Calculated properties

| Compound | Space group | System | Theory | Remark | Result | experimental value |
|---|---|---|---|---|---|---|
| Cs8 Ni3 O8 | C2/m, no. 12 | - | r2SCAN+U+rVV10 shifted to the HSE06 gap | - | calculated onset above band gap 0.02 eV; onset of direct absorption at 10 per μm 3.58 eV; direct absorption at 589 nm 0.00 per μm; efficiency of an ideal solar cell 0.5 μm thick by direct absorption 5.6 % | - |
| Nb3Au | Pm-3n | - | r2SCAN+D4 | - | volume 18 Å³ per atom | volume 17.66 Å³/atom (diffraction) |
| (100) Cl24 Li6 Na1 Pb8 surface | C2, no. 5 | - | r²SCAN | - | surface ionization energy 7.2 eV | - |
| S2 Sn1 | - | 2D sheet | GGA-PBEsol | - | lowest optical phonon at the zone centre (negative if imaginary) 194.8 cm⁻¹ | - |
| GeO2 | C2 | electrons | HSE06 + spin-orbit coupling | - | Seebeck coefficient at 600 K (doping 1e+18 per cm³) -488 μV/K; Seebeck coefficient at 600 K (doping 1e+19 per cm³) -293 μV/K; Seebeck coefficient at 600 K (doping 1e+20 per cm³) -120 μV/K | - |
| (10-1) Ag1 Ba1 Sc1 Te3 surface | P21/m, no. 11 | top layer Ba, then Te | r2SCAN+rVV10 | - | tensile surface stress averaged over directions -0.3 N/m | - |
| Pt2NiGe | Fmmm | (001) surface, ending in Ge over 2 Pt | r²SCAN | - | work function 4.9 eV | - |
| apatite-type Ba10(PO4)6S | - | - | r²SCAN | - | rms displacement at 298 K (Ba, c) 0.090 Å; rms displacement at 298 K (Ba, perpendicular to c) 0.107 Å; rms displacement at 298 K (P, c) 0.084 Å; rms displacement at 298 K (P, perpendicular to c) 0.087 Å; rms displacement at 298 K (O, c) 0.121 Å; rms displacement at 298 K (O, perpendicular to c) 0.131 Å | - |
| Ga2 Pd1 Rh4 Sc1 | P4/mmm, no. 123 | - | r²SCAN | - | absorption of a small sphere in water (400 to 700 nm) 13 μm²/μm³; absorption of a small sphere in water (700 to 1350 nm) 4.0 μm²/μm³ | - |
| Ag2Mg2TeO6 | C2/m | holes | r2SCAN + spin-orbit coupling | - | Seebeck coefficient at 600 K (doping 1e+18 per cm³) 690 μV/K; Seebeck coefficient at 600 K (doping 1e+19 per cm³) 492 μV/K; Seebeck coefficient at 600 K (doping 1e+20 per cm³) 296 μV/K; Seebeck coefficient at 600 K (doping 1e+21 per cm³) 118 μV/K | - |
| Ni4 Zn1 | I4/m, no. 87 | - | HSE | - | net moment 0.5 μB per atom | - |
| ferroelectric orthorhombic ZrO2 | - | O vacancy defect (VO), crystallographic site 4a located at 0.13, 0.43, 0.36 | DD-RSH-CAM | further charges may be stable | transition level above valence band (+2/+1) 4.30 eV; transition level below conduction band (+2/+1) 2.14 eV; transition level above valence band (+1/0) 4.74 eV; transition level below conduction band (+1/0) 1.71 eV; transition level above valence band (0/-2) 5.67 eV; transition level below conduction band (0/-2) 0.78 eV | - |
| C15H17FN2O5 | P21, no. 4 | - | r2SCAN+rVV10 | - | mean Bader basin volume (C) 8.8 Å³; mean Bader basin volume (H) 6.3 Å³; mean Bader basin volume (O) 14.2 Å³; mean Bader basin volume (N) 8.2 Å³; mean Bader basin volume (F) 16.9 Å³ | - |
| Cs3Tl2GaO6 | C2/m | +0.75% biaxial strain in the (010) plane | r²SCAN | doubtful | hole mass (harmonic mean over directions) 2.107 m_e | - |
| Bi | I4/mmm, no. 139 | - | r2SCAN+rVV10 | - | interband ε2 (0.5 eV) 59; interband ε2 (0.75 eV) 25; interband ε2 (1 eV) 22; interband ε2 (1.25 eV) 12; interband ε2 (1.5 eV) 7.7; interband ε2 (2 eV) 8.5 | - |
| Cl2 O2 W1 | Pmc21, no. 26 | Cl-on-O antisite defect (ClO), crystallographic site 2a located at 0, 0.49, 0.48 | HSE | further charges may be stable | transition level above valence band (+1/0) 2.59 eV; transition level below conduction band (+1/0) 0.61 eV | - |
| Ca3 Pd2 Pt1 | P4/mmm, no. 123 | - | r²SCAN | - | states at the Fermi level 0.27 per eV per atom | - |
| Ni1 Pt6 Ru1 | P4/mmm, no. 123 | - | HSE | - | density of states within about 0.2 eV of the Fermi level 0.480 states/eV per atom; spin polarisation near the Fermi level -12.64 %; largest spin moment on one atom 2.505 μB | - |
| Ga2 Sc1 | Cmmm, no. 65 | - | r²SCAN | - | reflectance (450 nm) 58 %; reflectance (550 nm) 60 %; reflectance (633 nm) 61 %; reflectance (650 nm) 61 % | - |
| Zr3TiN4 | Pm-3m | - | r²SCAN | metallic, and in good metals electrons carry most of the heat | bulk over shear modulus 1.59; longitudinal sound speed 8.42 km/s; transverse sound speed 4.93 km/s; mean sound speed 5.46 km/s; Debye temperature 720 K; minimum lattice thermal conductivity 2.0 W/(m K) | - |
| ScVSi | P4/nmm | - | r²SCAN | - | electrons per atom (filled shells, Sc 3d) 1.9; band centre from the Fermi level (filled shells, Sc 3d) -1.69 eV; electrons per atom (filled shells, V 3d) 4.0; band centre from the Fermi level (filled shells, V 3d) -1.50 eV; electrons per atom (filled shells, Si 3p) 3.3; band centre from the Fermi level (filled shells, Si 3p) -2.74 eV | - |
| Co1 Lu3 | Pnma, no. 62 | - | r²SCAN | the magnetic order is undecided | largest atomic moment 0.38 μB; magnetisation 0.00 T; size of the spin polarisation at Fermi level 0.00 %; lead of parallel spins over the best other order -1 meV per magnetic atom | - |
| Ca4 P6 Rh7 | Im-3m, no. 229 | - | r²SCAN | - | interband ε2 (3 eV) 13; interband ε2 (5 eV) 6.6 | - |
| Li2WO3(TeO3) | P21/c | - | vdW-DF-cx | - | volume 12 Å³ per atom | volume 12.21 Å³/atom (293 K, diffraction) |